Simulation summary

[DFT-r2SCAN] Eu₃TcO₆ in No. 148: computed band gap = 0.00 eV
[DFT-r2SCAN] Ag₃Au in No. 59: computed band gap = 0.00 eV
[DFT-HSE06] NiPS3 in C2/m: computed band gap = 2.94 eV; vs measured: band gap 1.8 eV (monoclinic layered, single crystal, spectroscopic ellipsometry)
[r2SCAN+U+rVV10] K₂NiCl₆ in No. 225: computed band gap = 0.55 eV
[DFT-HSE06] ZrRhCuSi₂(1 0 0) in No. 119, 3.7 Å film: computed band gap = 0.00 eV
[DFT-HSE06] Cs₃NiF₇ in No. 127: computed band gap = 2.77 eV
[mBEEF] Ca₂N₂Br in No. 15, on the lattice of Ca2N2I: computed band gap = 0.00 eV
[DFT-HSE06] Na₈GeO₃N₂ in No. 1: computed band gap = 1.54 eV
[r2SCAN+rVV10] As₄Se₇ in No. 2: computed band gap = 0.00 eV
[DFT-r2SCAN] La₂ScZn₃ in No. 194: computed band gap = 0.00 eV
[GW (G0W0@PBE)] In₄Si₃GeO₁₄ in No. 166: computed band gap = 3.45 eV
[SCAN] GeTiO3 in P4mm: computed band gap = 1.99 eV